First-principles data

Compound & Symmetry & System & Theory & Remark & Result & experiment \\
\hline
Cs$_4$Rb$_2$BiSb & P$\bar{6}$m2 & - & r2SCAN+rVV10 & - & volume 53 Å³ per atom & - \\
(01$\bar{1}$5)-oriented Au$_2$HgIn$_2$Sn surface & R3m & - & r²SCAN & - & surface energy 0.6 J/m² & - \\
BaPdAl$_4$ & Pmma & - & r²SCAN & - & resistivity times mean free path along worst axis 34.0 ×10⁻¹⁶ Ω m² & - \\
ScCoAl$_5$ & P4/mmm & - & r²SCAN & - & vibrational free energy (50 K) 48 meV/atom; vibrational free energy (100 K) 47 meV/atom; vibrational free energy (200 K) 38 meV/atom; vibrational free energy (298 K) 19 meV/atom; vibrational free energy (600 K) -79 meV/atom; vibrational free energy (1000 K) -266 meV/atom & - \\
C$_6$H$_2$O$_2$F$_4$ & P2$_1$/c & - & r2SCAN+rVV10 & - & hole mass (along b) 4.1 m_e; hole mass (at 24° from the normal to the bc plane) 11 m_e & - \\
RbAg$_4$Cl$_7$ & Immm & - & r2SCAN+rVV10 & - & daylight through a 10 nm film 93 %; width of hyperbolic range 0.55 eV; mean interband ε2 from 800 to 2500 nm 5.1 & - \\
MgY$_2$Ni$_9$ & C2/m & Hf dopant on an Y site ($\mathrm{Hf_{Y}}$), 1 in 6 & HSE06 & doubtful & substitution energy -0.4 eV & - \\
IrPt$_7$ & Fm$\bar{3}$m & - & MS0 & doubtful: it includes the strain energy of another functional's geometry & formation energy 0.1 eV per atom & - \\
(31$\bar{1}$)-oriented ordered Ba$_{0.25}$Sr$_{0.25}$Ca$_{0.5}$Te surface & P2/m & top layer BaCaTe$_2$ (out of BaSrCa$_2$Te$_4$), then BaSrCa$_2$Te$_4$, from the bulk band edges & r2SCAN+rVV10 & - & surface electron affinity 2.7 eV & - \\
ordered AgInSe$_{0.5}$S$_{1.5}$ & C2 & - & r²SCAN & - & r2SCAN gap without the coupling 0.74 eV & - \\
La2ZnS4 & Pnma & - & r2SCAN+rVV10 & - & volume 27 Å³ per atom & - \\
Pd$_3$AgAu & C2/m & - & r²SCAN & - & magnetic moment 0.0 μB per atom & - \\
NiSi4P4 & P1 & - & r²SCAN & - & elastic constant (C11) 173 GPa; elastic constant (C12) 51.8 GPa; elastic constant (C13) 71.4 GPa; elastic constant (C22) 219 GPa; elastic constant (C23) 40.8 GPa; elastic constant (C33) 172 GPa & - \\
C$_6$H$_{11}$NO$_2$ & Pna2$_1$ & at 6 GPa & HSE06+D3 & - & electron effective mass 1.77 electron masses & - \\
SnSi2As4 & P-42m & - & r²SCAN & - & rms displacement along one axis at 0 K (Sn) 0.038 Å; rms displacement along one axis at 0 K (Si) 0.051 Å; rms displacement along one axis at 0 K (As) 0.044 Å & - \\
ordered Cu$_2$ZnSn$_{0.875}$Ge$_{0.125}$Te$_{0.875}$Se$_3$S$_{0.125}$ & Cm & - & HSEsol & - & volume 24 Å³ per atom & - \\
Pb5V3O12Cl & P63/m & - & r²SCAN & has imaginary modes; without LO-TO splitting & highest zone-center phonon 872 cm⁻¹ & - \\
BaZn$_3$As$_3$ & Pm$\bar{3}$n & - & r²SCAN & - & states at the Fermi level per eV per atom of its element (Ba 5d) 0.012; states at the Fermi level per eV per atom of its element (Zn 3d) 0.013; states at the Fermi level per eV per atom of its element (As 4s) 0.008; states at the Fermi level per eV per atom of its element (As 4p) 0.27 & - \\
P$\bar{4}$m2 Ga$_2$AsP(112) [zincblende (110)]/I$\bar{4}$2d CuAlSe$_2$(110) heterojunction, lattice match 2 & - & - & r2SCAN+rVV10 & not checked against measurements & valence offset (film less substrate) 0.00 eV; conduction offset (film less substrate) -0.13 eV & - \\
WPd$_6$In & P4/mmm & - & r²SCAN & - & bulk modulus 190 GPa & - \\
Fm$\bar{3}$m Pt(100)/P6/mmm NbAu$_2$(10$\bar{1}$0), lattice match 3 & - & - & r2SCAN+rVV10 & - & work of separation 6.02 J/m²; shortest distance across 2.59 Å; contact potential 1.79 eV & - \\
PdPb$_2$ & I4/mcm & - & AM05 & - & volume 23 Å³ per atom & volume 22.95 Å³/atom (diffraction) \\
AgFeRh$_4$Al$_2$ & P4/mmm & - & HSE06 & - & magnetic moment 0.6 μB per atom & - \\
silver tantalate (AgTaO$_3$) & R3c & free carriers (electrons) & HSE06 + spin-orbit coupling & - & Seebeck coefficient at 300 K (doping 1e+18 per cm³) -594 μV/K; Seebeck coefficient at 300 K (doping 1e+19 per cm³) -397 μV/K; Seebeck coefficient at 300 K (doping 1e+20 per cm³) -211 μV/K; Seebeck coefficient at 300 K (doping 1e+21 per cm³) -70 μV/K & - \\